Computed values

cubic lithium gold antimonide (Li2AuSb) (F-43m)
functional: r2SCAN+rVV10
ΔEf: -0.57 eV atom⁻¹

tetragonal intermetallic Fe5Ni2Ir (I4/mmm)
functional: DFT (r2SCAN)
saturation magnetic polarisation Js: 2.07 T
spin polarization P at the Fermi energy: -64 %

Au3Sn2Bi2 (C2/m)
functional: r2SCAN+rVV10
unscreened free-electron (Drude) plasma energy: 5.84 eV
unscreened plasma energy (minimum over polarisation directions): 4.64 eV
lowest plasmon excitation energy: 10.88 eV
localized surface plasmon resonance quality factor −ε1/ε2 at 633 nm: 0.49
αs (opaque sample): 29 %
light transmittance τv of a 10 nm layer: 16 %

hexagonal zirconium palladium germanide (ZrPdGe) (P-62m)
functional: AM05
density of states N(E) averaged over approximately EF ± 0.2 eV: 0.423 states/eV per atom

La3Tl3Se2STe3 (Cm)
functional: rVV10
remark: doubtful: it includes the strain energy of another functional's geometry
ΔEf: -1.32 eV atom⁻¹

cubic intermetallic MgIr2Al (Fm-3m)
functional: DFT (r2SCAN)
CIELAB lightness L*: 73
a* (CIELAB colour): -3
yellowness (b*): -2
chroma (C*ab): 4

tetragonal sodium mercury oxide (Na2HgO2) (I4/mmm), under uniaxial strain of -0.5% in the [100] direction
functional: rVV10
calculated band gap Eg: 1.65 eV

orthorhombic rubidium neptunium tungsten oxide (RbNpWO6) (Imma)
functional: r2SCAN+U
mean Bader atomic volume of rubidium: 31.5 Å^3
mean Bader atomic volume of neptunium: 15.2 Å^3
mean Bader atomic volume of tungsten: 8.5 Å^3
mean Bader atomic volume of oxygen: 16.4 Å^3

cubic zirconium tantalum carbide (Zr3TaC) (Pm-3m)
functional: DFT-PBEsol
density of states N(E) averaged over approximately EF ± 0.2 eV: 0.926 states/eV per atom

orthorhombic mercury phosphide (HgP2) (Pna2_1), (100) slab, 4.9 Å thick film
functional: SevenNet-l3i5 (machine-learned potential)
surface energy per unit area: 0.19 J m⁻²

fergusonite LuNbO4 (C2/c)
functional: DFT (r2SCAN)
Lu root mean square displacement (1D RMSD) at 298 K: 0.065 angstrom
Nb root mean square displacement (1D RMSD) at 298 K: 0.062 angstrom
O root mean square displacement (1D RMSD) at 298 K: 0.081 angstrom

TiCoRhSn (F-43m)
functional: DFT (r2SCAN)
saturation magnetic polarisation Js: 0.39 T
spin polarization P at the Fermi energy: 100 %

Sr3Ir4Sn4 (I-43m)
functional: DFT (r2SCAN)
Sr root mean square displacement (1D RMSD) at 298 K: 0.118 angstrom
Ir root mean square displacement (1D RMSD) at 298 K: 0.074 angstrom
Sn root mean square displacement (1D RMSD) at 298 K: 0.085 angstrom

hexagonal BaCF2O3Zn (P6_3/m), holes
functional: r2SCAN with spin–orbit coupling
remark: The holes are so heavy that they may hop rather than move in bands, which the calculation assumes
S (900 K, doping 1e+18 cm⁻³): 864 μV K⁻¹
S (900 K, doping 1e+19 cm⁻³): 666 μV K⁻¹
S (900 K, doping 1e+20 cm⁻³): 467 μV K⁻¹
S (900 K, doping 1e+21 cm⁻³): 265 μV K⁻¹

tetragonal InGaP2(100) [zincblende (110)] covered by cubic BeS(110)
functional: r2SCAN+rVV10 with HSE06 band edges
valence band step from InGaP2 to BeS: -1.76 eV
conduction band step from InGaP2 to BeS: 0.542 eV

tetragonal NSeU (P4/nmm)
functional: hybrid DFT (HSE06)
calculated band gap Eg: 0.00 eV

trigonal intermetallic RhPtBi2 (P-3m1)
functional: DFT (r2SCAN)
number of electrons in occupied 4d states per Rh atom: 8.5
EF-referenced center of mass of the occupied Rh 4d partial DOS: -2.28 eV
number of electrons in occupied 5d states per Pt atom: 9.1
EF-referenced center of mass of the occupied Pt 5d partial DOS: -3.42 eV
number of electrons in occupied 6s states per Bi atom: 1.8
EF-referenced center of mass of the occupied Bi 6s partial DOS: -11.31 eV

C13H14N2O6S (P-1)
functional: hybrid DFT (HSE06)
calculated band gap Eg: 4.35 eV

manganese aluminate spinel
functional: LAK
shear modulus of a randomly oriented polycrystal: 90.4 GPa
isotropic Young's modulus: 235 GPa
isotropic transverse contraction ratio: 0.302
second-order elastic constant C11: 279 GPa
second-order elastic constant C12: 159 GPa
second-order elastic constant C13: 159 GPa
measured: shear modulus = 88.7 GPa (single crystal, Brillouin scattering), C11 = 271.3 GPa (single crystal, Brillouin scattering), C12 = 164.8 GPa (single crystal, Brillouin scattering)

monoclinic intermetallic MoRh (P2_1/m), lattice parameters set to TaRh values
functional: DFT (r2SCAN)
mean NN distance: 2.667 angstrom
mean distance d_avg of the 12 nearest atoms from the Mo site: 2.822 angstrom

y-yttrium pyrosilicate
functional: PBEsol ΔSCF, scaled to measurement
estimated energy of the first Ce³⁺ 4f–5d absorption band: 3.84 eV

rhombohedral intermetallic Mg3Rh3In (R-3m)
functional: DFT (r2SCAN)
real permittivity ε′ at 633 nm: -4.4
imaginary dielectric function ε2(633 nm): 22

monoclinic calcium tartrate (C4H4CaO6) (C2/c), S on the O site, 8f site, fractional coordinates 0.1, 0.46, 0.8
functional: r2SCAN+rVV10 with HSE06 band edges
transition level ε(+/0) measured from the VBM: 1.16 eV
transition level ε(+/0) measured down from the CBM: 5.15 eV

orthorhombic GeS2Tl (Pnma)
functional: r2SCAN and r2SCAN+rVV10
static k value: 27.8

rhombohedral intermetallic Ca3MgPd8 (R3m)
functional: DFT (r2SCAN)
real permittivity ε′ at 633 nm: -7.8
imaginary dielectric function ε2(633 nm): 14

RhPtCu2 (R-3m)
functional: DFT (r2SCAN)
saturation magnetic polarisation Js: 0.11 T
spin polarization P at the Fermi energy: -47 %

monoclinic intermetallic Ca8Rh2Ag (Cm)
functional: DFT (r2SCAN)
elastic tensor component C11: 56.6 GPa
elastic tensor component C12: 16.5 GPa
elastic tensor component C13: 16.0 GPa
elastic tensor component C22: 57.3 GPa
elastic tensor component C23: 18.7 GPa
elastic tensor component C33: 36.6 GPa

tetragonal yttrium iridium germanide (YIrGe) (P4/nmm)
functional: DFT (r2SCAN)
interband part of Im ε(ω) at a photon energy of 0.5 eV: 27
interband part of Im ε(ω) at a photon energy of 0.75 eV: 34
interband part of Im ε(ω) at a photon energy of 1 eV: 29
interband part of Im ε(ω) at a photon energy of 1.25 eV: 25
interband part of Im ε(ω) at a photon energy of 1.5 eV: 15
interband part of Im ε(ω) at a photon energy of 2 eV: 18

triclinic C7H12Cl3CuNO (P-1)
functional: r2SCAN+rVV10
Cu quadrupolar coupling constant CQ (absolute value): 67.7 MHz
Cu NQR frequency ν_NQR (highest line): 35.6 MHz
EFG Vzz (O): -13.8 ×10²¹ V/m²
electric field gradient asymmetry η at the oxygen nucleus: 0.58
O quadrupolar coupling constant CQ (absolute value): 8.54 MHz
O NQR frequency ν_NQR (highest line): 2.42 MHz

monoclinic intermetallic Hf3Zr2Sn2 (C2/m)
functional: DFT (r2SCAN)
abs. cross section per particle volume (small sphere in water, 400–700 nm): 14 μm²/μm³
abs. cross section per particle volume (small sphere in water, 700–1350 nm): 4.9 μm²/μm³

a-InGaZnO4, P on the Ga site, average over sites, Fermi level at the valence-band edge, elemental reservoirs: black phosphorus and alpha-phase gallium
functional: DFT (r2SCAN)
remark: the same calculation in HSE06 failed its lab check; a learned potential made the glass
defect formation energy (q = +2): -3.81 eV

rhombohedral Cd3HgS3Te (R3m)
functional: PET-OMAD-S (machine-learned potential)
lowest Γ-point phonon frequency excluding acoustic modes (imaginary reported as negative): 28.42 cm⁻¹